r²SCAN gives Ti₂Ni₃ (C2/m) (on the lattice of Ti2Pt3) a frequency of the lowest Γ-point optical mode (negative values denote imaginary frequencies) of 60.65 cm⁻¹.
r2SCAN+U predicts that KUPuBr₆ (P-31c) has an onset of opposite-spin states below the top of the valence band of 4.05 eV and an energy of the other spin channel's band edge above the conduction band minimum of 0.59 eV.
PBEsol+DMFT predicts that Co substituting for Ru in RuIr3 (P63/mmc) (1 in 6) has a highest long-lived on-site d-electron moment in the paramagnetic (PM) phase of 0.696 μ_B and a largest equal-time local magnetic moment of any d shell of 1.629 μ_B.
r²SCAN gives ZrMnIr₂ (P4/mmm) a dNN(Mn–Ir) of 2.76 Å and a dNN(Zr–Ir) of 2.76 Å.
r2SCAN and r2SCAN+rVV10 predicts that FeSn₂(CN)₆ (P-3) has a static k value of 8.4.
r²SCAN predicts that MgNi₃Si₂ (P6/mmm) has a bulk modulus B of 155 GPa.
HSE06 with spin–orbit coupling predicts that mobile holes (h⁺) in Hg₃ZnS₄ (P-43m) has a Seebeck coefficient S at T = 300 K and doping concentration 1e+18 cm⁻³ of 600 μV/K, a Seebeck coefficient S at T = 300 K and doping concentration 1e+19 cm⁻³ of 402 μV/K, a Seebeck coefficient S at T = 300 K and doping concentration 1e+20 cm⁻³ of 210 μV/K and a Seebeck coefficient S at T = 300 K and doping concentration 1e+21 cm⁻³ of 64 μV/K.
OFR2 gives ZrTiSi (I4/mmm) an average DOS within approximately ±0.2 eV of the Fermi level of 0.939 states/eV per atom.
HSE gives HfTi₂Au (P4/mmm) (remark: without LO-TO splitting) an ω_max(Γ) of 242 cm⁻¹.
r2SCAN+rVV10 predicts that Sr3GeAs4 (Pnma) has an EFG Vzz (Ge) of -4.52 ×10²¹ V/m², a η of the EFG at Ge of 0.74, an abs(CQ) for Ge of 21.4 MHz and a highest zero-field quadrupole resonance frequency of the Ge nuclei of 3.41 MHz.
r²SCAN predicts that ZnCr₅Se₈ (F-43m) (at 300 K) has a frequency below which phonons contribute 50% of κL in 100 nm grains of 54 cm⁻¹ and a frequency below which phonons contribute 90% of κL in 100 nm grains of 128 cm⁻¹.
r²SCAN gives CaVO(AsO₄) (P2₁) a Pugh ratio (K/G) of 1.54, a longitudinal sound velocity vL of 6.11 km s⁻¹, a shear wave velocity of 3.60 km s⁻¹, an average acoustic velocity of 3.99 km s⁻¹, a Debye temp. of 515 K and a minimum lattice thermal conductivity of 1.4 W/m·K.
HSE06+BSE gives a two-dimensional structure of VTe₂H (R3m) (1 layer) a binding energy Eb of the lowest-energy direct exciton of 0.430 eV and a first bright exciton energy EX of 1.456 eV.
r2SCAN+rVV10 gives C₁₀H₈N₂S (P-1) a single-crystal elastic constant C24 of -1.9 GPa, a single-crystal elastic constant C25 of -1.8 GPa, a single-crystal elastic constant C26 of 1.1 GPa, a single-crystal elastic constant C34 of -2.6 GPa, a single-crystal elastic constant C35 of 3.1 GPa and a single-crystal elastic constant C36 of 0.4 GPa.
HSE06 with spin–orbit coupling predicts that NbSeCl₃ (P2/c) has a zero-doping Seebeck coefficient at 900 K in the second most conductive principal direction of 236 μV/K and a Seebeck coeff. (intrinsic, 3rd most conductive direction, 900 K) of 392 μV/K.
r²SCAN predicts that LiLa₃MnO₇ (P2₁/m) has a shear modulus of elasticity of 78 GPa and an E of 195 GPa.
r²SCAN gives BaLaCu₄ (P6/mmm) (on the lattice of BaLaZn4) a frequency of the lowest Γ-point optical mode (negative values denote imaginary frequencies) of 34.66 cm⁻¹, a basal-plane resistivity due to electron-phonon scattering at 300 K of 47.69 μΩ·cm, a phonon-induced electrical resistivity in the c direction at 300 K of 325.8 μΩ·cm, a total EPC strength λ of 0.828 and an electronic mean free path ℓ at 300 K of 2.782 nm.
r²SCAN gives Sr₂ScRh₄Sb₃ (P-4m2) a reflectance at a wavelength of 450 nm of 44 %, a reflectance at a wavelength of 550 nm of 42 %, a reflectance at a wavelength of 633 nm of 46 % and a reflectance at a wavelength of 650 nm of 47 %.
r²SCAN predicts that Pa₂NHSe₂ (Ibam) has a N(EF) with SOC of 0.53 per eV per atom.
r2SCAN+U predicts that NiP₂O₆ (C2/c) has a constant-volume specific heat (Cv, 298 K) of 0.647 J g⁻¹ K⁻¹.
r²SCAN predicts that CaMnNb₂N₄ (Cmcm) has a bulk elastic modulus of 197 GPa.
r2SCAN+D3(BJ) predicts that YOCl (Pmmn) has an atomic volume of 21.6 Å³/atom. Measurements on YOCl (P4/nmm) find a volume of 16.75 Å³/atom (diffraction).
GGA-PBEsol gives Ba₁₆Sr₇PtU₈O₄₈ (I4/mmm) an atomic volume of 17.3 Å³/atom.
r2SCAN shifted to the HSE06 gap predicts that Be₂Ge₂AsP₃ (C2) has a calculated onset–gap separation (E_onset − E_gap) of 1.25 eV, an E_onset (direct absorption, α = 10/μm) of 3.07 eV, a 589 nm absorption coefficient due to k-conserving transitions of 0.036 per μm and a limiting efficiency of a 0.5-micrometre-thick solar cell based on the direct absorption spectrum of 5.1 %.